GaMg<sub>2</sub>CaN<sub>3</sub> (R3m, #160); r2SCAN; density: 3.78 g/cm³; cohesive energy: 4.09 eV/atom
PtCu3 (Pm-3m), +1.2% uniaxial strain along [001]; PET-OMat-S (machine-learned potential) (remark: without LO-TO splitting); highest zone-center phonon frequency: 225 cm-1
C15 TaV2 (Fd-3m); PBEsol; density of states within about 0.2 eV of the Fermi level: 1.294 states/eV per atom; Drude plasma energy (mean over directions): 3.451 eV; resistivity times mean free path, ρλ (mean over directions): 8.757 10⁻¹⁶ Ω m²
LiNbO3-type zinc metatitanate; r2SCANh; formation energy: -2.67 eV/atom; vs experiment: ZnTiO3 (R-3): formation enthalpy = -2.681 eV/atom (298 K)
Ti2Mo3Si3 (Fmm2); r2SCAN+rVV10, from the Fermi surface; mean plasma frequency: 2.02 eV
SnBa<sub>2</sub>S<sub>4</sub> (Ama2, #40); PBEsol; hole mass (harmonic mean over directions): 0.722 m_e
Mo<sub>3</sub>HgSe<sub>6</sub> (P-6m2, #187); HSE06 with spin-orbit coupling; excess of the least direct gap over the band gap by HSE06 with spin-orbit coupling: 0.08 eV; narrowing of HSE06's band gap by spin-orbit coupling: 0.00 eV
UO3 (P212121); r2SCAN; volume: 13.5 Å³/atom; vs experiment: UO3 (Pm-3m): volume = 17.82 Å³/atom (diffraction)
elemental rubidium (Rb) (Im-3m, #229); LDA; density of states within about 0.2 eV of the Fermi level: 0.895 states/eV per atom; mean Fermi velocity: 7.011 10⁵ m/s
KMgP (P-43m); HSEsol; formation energy: -0.51 eV/atom
AlSrSiH (P3m1, #156), (0001)-plane biaxial strain: -2.25%; PBE; volume: 18.6 Å³/atom
GaIn<sub>3</sub>Sb<sub>4</sub> (P-43m, #215); PBEsol+D3 (remark: doubtful: it includes the strain energy of another functional's geometry); energy of mixing from GaSb and InSb in the F-43m structure: 9.097 meV/atom
Sc<sub>2</sub>SI<sub>2</sub> (R-3m, #166); r2SCAN+rVV10; exfoliation energy: 15.7 meV/Å²; depth of a free layer's highest filled level below the vacuum's: 3.83 eV; net moment of a free layer: 0 μB per nm²; computed excess of a free layer's band gap over the crystal's: 0.00 eV; step in the vacuum level across a free layer: 0.00 eV
caesium thorate (Cs<sub>2</sub>ThO<sub>3</sub>) (C2/m, #12); r2SCAN; density: 6.75 g/cm³; energy above competing phases: -6 meV/atom; cohesive energy: 5.33 eV/atom; vs experiment: Cs2ThO3 (cubic): density = 6.349 g/cm³ (theoretical (X-ray) density)
BAs doped to 10^18.85 cm⁻³ with beryllium, grown at 900 °C in 10^−1 bar of hydrogen with the anion chemical potential a fraction 0.5 of the way from the anion-poor to the anion-rich limit, and subsequently annealed at 700 °C; VASP (PBEsol with hybrid band edges) (remark: in holes, at the solubility limit); log10 of the doping limit per cm³: 19.22
Os<sub>2</sub>Gd (P6<sub>3</sub>/mmc, #194); PBE; largest atomic moment: 6.97 μB; magnetisation: 1.44 T; size of the spin polarisation at Fermi level: 6 %; lead of parallel spins over the best other order: 4 meV per magnetic atom; vs experiment: saturation moment per atom = 2.24 μB
zinc-blende boron monophosphide (F-43m, #216), (001)-plane biaxial strain: +1.2%; PBEsol+D3(BJ); volume: 11.5 Å³/atom; vs experiment: unstrained BP (F-43m): volume = 11.68 Å³/atom (diffraction)
Rb<sub>6</sub>Po<sub>2</sub>S (P-62m, #189); r2SCAN+rVV10; density: 4.17 g/cm³; energy above competing phases: 11 meV/atom; cohesive energy: 2.55 eV/atom
Ir<sub>11</sub>Er<sub>3</sub>B<sub>4</sub> (P6/mmm, #191); PBE; density: 16.52 g/cm³; energy above competing phases: 45 meV/atom; states at Fermi level: 0.68 per eV per atom
Zr<sub>4</sub>Ba<sub>3</sub>O<sub>11</sub> (Cmmm, #65); r2SCAN; density: 5.99 g/cm³; energy above competing phases: 42 meV/atom; cohesive energy: 6.92 eV/atom
Cu<sub>2</sub>IBr (P-4m2, #115); HSE06; computed band gap: 2.33 eV
Au<sub>3</sub>Ca (Pm-3m, #221); PBE; computed band gap: 0.00 eV
AgWF8 (P4/nmm); r2SCAN+U; formation energy: -2.31 eV/atom
BaGaSiN3 (Cc); the learned potential PET-MAD, at its own relaxed structure and not DFT's; volume in a learned potential, at its own relaxed structure: 13.08 Å³ per atom; formation energy in a learned potential, at its own relaxed structures: -1.074 eV per atom; energy above rivals in a learned potential, at its own relaxed structures: 61 meV per atom
monoclinic argentic oxide; r2SCANh; net magnetic moment: 0.00 μB/atom
Sn<sub>3</sub>V<sub>5</sub>Sb (P6<sub>3</sub>/mcm, #193); PBEsol; density: 8.02 g/cm³; states at Fermi level: 1.21 per eV per atom
beta-lanthanum scandium borate (R32, #155); r2SCAN; computed band gap: 4.89 eV
AlTc<sub>3</sub> (P4/mmm, #123); r2SCAN; density: 9.48 g/cm³; energy above competing phases: 129 meV/atom; cohesive energy: 5.81 eV/atom; states at Fermi level: 0.71 per eV per atom
GeSiC2 (P-6m2), -2% uniaxial strain along [1-100]; PBE+D3(BJ) (remark: doubtful); hole mass (harmonic mean over directions): 0.534 m_e
YOF (P-3m1), (0001) surface; r2SCAN+rVV10; surface semilocal ionisation energy: 6.79 eV; surface semilocal electron affinity: 1.37 eV
V<sub>2</sub>AlCoO<sub>8</sub> (Cm, #8), without spin polarization; r2SCAN; formation energy: -2.40 eV/atom
Sn<sub>3</sub>NiBa (I4mm, #107), (112) surface, without spin polarization; r2SCAN; surface energy: 0.64 J/m2